DFT results

Calculations on CsRbK2Zn2O4 (Amm2, no. 38) with r²SCAN+D3(BJ) yield a highest zone-centre vibration of the computed cell of 783.3 cm⁻¹ and an energy of mixing from RbKZnO2 and CsKZnO2 in the I4mm structure of 3.571 meV/atom. Calculations on Ag2Hf2NbPO10 (C2, no. 5) with MACE-MPA-0 (machine-learned potential) yield a volume of 14.8 Å³ per atom. With r2SCAN, we obtain for a-Zr0.75Ti0.18Si0.07 (remark: a learned potential made the glass; some cells are partly ordered) a Kubo-Greenwood resistivity at 300 K of 163 μΩ cm. Calculations on Na2NpMoO6 (P21/c, no. 14) with r2SCAN yield a volume of 12.7 Å³ per atom. Calculations on Hf2Ta2Al3 (P6/mmm, no. 191) with r2SCAN (remark: −0.98 eV and −1.27 eV on other faces) yield an adsorption energy of H by r2SCAN of -1.21 eV. Calculations on C4H8N10O8 (P-1, no. 2) (at 3 gigapascals) with LDA yield a hole mass (harmonic mean over directions) of 3.802 m_e. Calculations on LiAcBe2H8 (P-3, no. 147) with r2SCAN yield an electron density of states mass of 2.3 m_e, an effective density of conduction states at 300 K of 8.6e+19 per cm³, a distance to the next conduction band of 0.00 eV, a hole mass of 1.4 m_e, a hole density of states mass of 4.9 m_e and an effective density of valence states at 300 K of 2.7e+20 per cm³. Calculations on Tb2MnO4(PO4) (I-4m2, no. 119) (temperature: 300) with Boltzmann equation in r²SCAN+rVV10 (remark: without scattering by spins) yield a mean lattice thermal conductivity in r2SCAN with dispersion forces at 300 K of 10.1 W/(m K), a lattice thermal conductivity in its worst direction at 300 K by the Boltzmann equation in r2SCAN of 9.37 W/(m K) and a ratio of the best direction's lattice thermal conductivity to the worst's at 300 K by the Boltzmann equation in r2SCAN of 1.25. Calculations on a Ti5Si3 (0001)/YGa2 (0001) junction with r²SCAN+rVV10 yield a work of separation of 3.45 J/m², a shortest distance across of 2.55 Å and a contact potential of -1.61 eV. Calculations on EuCuSeF (P4/nmm) with r2SCAN (remark: without LO-TO splitting) yield a highest zone-center phonon frequency of 299 cm⁻¹. Calculations on Bi2NiOsO8 (P-1, no. 2) with HSE06 yield a calculated least direct gap of 0.19 eV. Calculations on the α-AlF3(10-10) surface (F-terminated, with AlF beneath, from the bulk band edges) with r2SCAN yield a surface electron affinity of 2.84 eV. Calculations on Rb2Ag2HfO4 (C222, no. 21) with PBEsol (remark: doubtful) yield a mean electronic relative permittivity of 3.598 and a long-wavelength refractive index (mean over directions) of 1.897. Calculations on a MgAu (110)/Co3O4 (110) Schottky contact with r²SCAN+rVV10 with HSE06 band edges (remark: this method failed a lab check: a barrier's change between two metals on one substrate) yield an electron barrier of 1.36 eV and a hole barrier of 1.84 eV. With r2SCAN, we obtain for LiTlNbF6 (P-31c, no. 163) a volume of 16.8 Å³ per atom. With r²SCAN+rVV10, we obtain for NaSrHoBr6 (P-31c, no. 163) a nearest neighbours (Ho–Br) of 2.78 Å, a nearest neighbours (Na–Br) of 2.99 Å and a nearest neighbours (Sr–Br) of 3.03 Å. With r²SCAN+rVV10, we obtain for SbSe3 (R-3, no. 148) a volume of 28.8 Å³ per atom. Calculations on CsNa3U4Mo2O20 (P-1, no. 2) with r2SCAN yield a mean Bader charge (Cs) of 0.93 e, a mean Bader charge (Na) of 0.91 e, a mean Bader charge (U) of 3.04 e, a mean Bader charge (Mo) of 2.74 e and a mean Bader charge (O) of -1.06 e. Calculations on Cu2AlBr6 (C2/m, no. 12) with r²SCAN+U+rVV10 yield a formation energy of -0.79 eV per atom. Calculations on Na5MoO5 (C2/m) with r²SCAN+U yield a mean Bader charge (Na) of 0.85 e, a mean Bader charge (Mo) of 2.60 e and a mean Bader charge (O) of -1.37 e. With r2SCAN, we obtain for SrGa2B2O7 (Cmcm, no. 63) a mean Bader basin volume (Sr) of 17.5 Å³, a mean Bader basin volume (Ga) of 8.2 Å³, a mean Bader basin volume (B) of 1.4 Å³ and a mean Bader basin volume (O) of 14.7 Å³. Calculations on Sc2Mo2Ge2C (C2/m, no. 12) with r2SCAN yield a states at the Fermi level per eV per atom of its element (Sc 3d) of 0.25, a states at the Fermi level per eV per atom of its element (Mo 4d) of 0.40, a states at the Fermi level per eV per atom of its element (Ge 4s) of 0.011, a states at the Fermi level per eV per atom of its element (Ge 4p) of 0.072 and a states at the Fermi level per eV per atom of its element (C 2p) of 0.049. Calculations on MgZr2F10 (C2/c) with r2SCAN yield an energy above hull of 43 meV/atom, a cohesive energy of 5.64 eV/atom and a density of 3.82 g/cm³. With r²SCANh, we obtain for Ba2YInTe5 (Cmc21) a volume of 37.1 Å³ per atom. In experiments on it, the volume is 35.49 Å³/atom (153 K, diffraction).